First-principles data

| crystal | space group | experiment | functional | bulk modulus [GPa] |
|---|---|---|---|---|
| HfTiNbAu | P4mm | - | r2SCAN meta-GGA | 146 |
| orthorhombic Sr2MgP2 | No. 72 | - | r2SCAN+rVV10 | 51 |
| Ni7Sb | P-6m2 | - | SevenNet-0 (machine-learned potential) | 203 |
| IrZn2 | Cmcm | - | r2SCAN meta-GGA | 183 |
| wurtzite MnO | No. 186 | MnO (manganosite, Fm-3m): bulk modulus = 152.1 GPa (single crystal, 298 K, adiabatic) | r2SCAN+U | 118 |
| WO2 | P42/mnm | - | r2SCAN+U | 260 |
| hexagonal LaPdSi | No. 194 | - | PET-OMat-S (machine-learned potential) | 85 |
| monoclinic KSi2O4(OH) | No. 12 | - | r2SCAN meta-GGA | 34 |
| monoclinic CdIn3GeN5 | No. 4 | - | r2SCAN meta-GGA | 147 |
| triclinic Tl2Ni(H2P2O7)2·2H2O | No. 2 | - | r2SCAN+U+rVV10 | 26 |
| TiCrGe | Pnma | - | r2SCAN meta-GGA | 116 |
| triclinic CsSe4S5 | No. 2 | - | r2SCAN+rVV10 | 13 |
| orthorhombic Cu3Si | No. 25 | - | r2SCAN meta-GGA | 159 |
| orthorhombic Ba2CuAu | No. 26 | - | r2SCAN meta-GGA | 26 |
| monoclinic Pd8SiAs2 | No. 12 | - | r2SCAN meta-GGA | 164 |
| rhombohedral Sc4Rh2PdCu | No. 166 | - | r2SCAN meta-GGA | 128 |
| orthorhombic UOCl2 | No. 55 | - | r2SCAN+U | 33 |
| tetragonal ZrRh2Ni | No. 123 | - | HSE06 hybrid DFT | 218 |
| monoclinic YRhF7 | No. 14 | - | r2SCAN meta-GGA | 55 |
| C16H8S3 | Pmn21 | - | r2SCAN+rVV10 | 14 |
| MgNi11 | C2/m | - | r2SCAN meta-GGA | 192 |
| rhombohedral V5W2 | No. 166 | - | PET-MAD-S 1.6 (machine-learned potential) | 167 |
| rhombohedral BiRhO3 | No. 161 | - | r2SCAN meta-GGA | 146 |
| trigonal Co3NiCu8 | No. 164 | - | EAM (force field) | 133 |
| trigonal NaAgCdS2 | No. 156 | - | PET-OMAD-S (machine-learned potential) | 37 |
| orthorhombic RhPdSn | No. 62 | - | r2SCAN meta-GGA | 169 |
| tetragonal MgZn2Ga2 | No. 139 | - | r2SCAN meta-GGA | 70 |
| monoclinic ScOF | No. 14 | - | r2SCAN meta-GGA | 67 |
| ε-FeO(OH) | - | bulk modulus = 142.8 GPa (powder, energy-dispersive XRD in a multi-anvil press) | r2SCAN+U | 145 |
| orthorhombic AgTlSTe | No. 24 | - | DFT (PBEsol) | 46 |
| CaHoCd4 | P6/mmm | - | r2SCAN meta-GGA | 47 |
| monoclinic Cs2KAc3Te6 | No. 12 | - | DFT (PBEsol) | 25 |